Q: What does hybrid DFT (HSE06) give for AgGe2BO6 (C2/c, #15)?
A: The computed band gap is 3.57 eV.

Q: What does r²SCAN+rVV10 give for TiNi5 (Cmmm, #65) (-0.75% biaxial strain in the (001) plane)?
A: The computed band gap is 0.00 eV.

Q: What does TM give for HfMo2VC4 (I4/mmm, #139)?
A: The computed band gap is 0.00 eV.

Q: What does hybrid DFT (HSE06) give for Al4N3P (P-43m, #215) (+2.25% biaxial strain in the (001) plane, other dimensions held)?
A: The computed band gap is 0.59 eV.

Task: estimate the DFT (PBEsol) result for WAl5 (R32) (+2% biaxial strain in the (10-10) plane, other dimensions held).
Answer: computed band gap 0.00 eV

Task: estimate the hybrid DFT (HSE06) result for the (101) surface of Zr4RuRh (P4/mmm) (9.4 Å film).
Answer: computed band gap 0.00 eV

Q: What does r²SCAN+U give for CuMn3O8 (R-3m, #166)?
A: The computed band gap is 0.00 eV.

Task: estimate the DFT (r2SCAN) result for Co6NiTi2Si2 (P3m1).
Answer: computed band gap 0.00 eV

Q: What does DFT (r2SCAN) give for Ni2Pd6Cu3 (P-1)?
A: The computed band gap is 0.00 eV.

Task: estimate the hybrid DFT (HSE06) result for AgAu3C4N4S4 (Pm, #6).
Answer: computed band gap 2.22 eV

Task: estimate the hybrid DFT (HSE06) result for K2TlGaF6 (R-3).
Answer: computed band gap 5.89 eV

Q: What does LDA (VWN) give for Th4N2As2SO (C222, #21)?
A: The computed band gap is 0.35 eV.

Task: estimate the HSE12 result for SrSb2SnO6 (R3, #146) (+1.5% uniaxial strain along [0001]).
Answer: computed band gap 4.62 eV

Q: What does HSE06@PBE give for AlSr2NbO6 (P4/mmm, #123) (P4/mmm order with 33% unlike pairs)?
A: The computed band gap is 2.51 eV.

Task: estimate the hybrid DFT (HSE06) result for Cs3Ho2ScTe6 (C2/m, #12) (remark: 4f levels left out).
Answer: computed band gap 1.76 eV

Q: What does hybrid DFT (HSE06) give for Ca3Co2O6 (C2/c, #15)?
A: The computed band gap is 2.67 eV.
When Ca3Co2O6 (R-3c) is measured, the band gap is 1.55 eV (film, 100 nm, optical absorption).

Task: estimate the DFT (r2SCAN) result for Pd2Ag3Zn (P4/mmm, #123).
Answer: computed band gap 0.00 eV

Task: estimate the hybrid DFT (HSE06) result for Cu2MoO5 (C2/m, #12).
Answer: computed band gap 3.18 eV

Q: What does DFT (r2SCAN) give for NiPdSi2 (Pmc21)?
A: The computed band gap is 0.00 eV.

Task: estimate the hybrid DFT (HSE06) result for BaSr2Ti2GeO9 (P4/mmm, #123).
Answer: computed band gap 3.30 eV

Q: What does hybrid DFT (HSE06) give for Ba2F5 (R-3m, #166)?
A: The computed band gap is 3.23 eV.

Task: estimate the HISS+SOC result for the (11-20) facet of BaPdP (P6_3/mmc, #194) (8.3 Å film) (remark: doubtful).
Answer: computed band gap 0.23 eV

Q: What does r²SCAN+rVV10 give for C30H39N3O7 (P1, #1)?
A: The computed band gap is 4.26 eV.

Task: estimate the GW (G0W0 from r²SCAN) result for ordered In0.5Al0.5Te (Cm, #8).
Answer: computed band gap 1.05 eV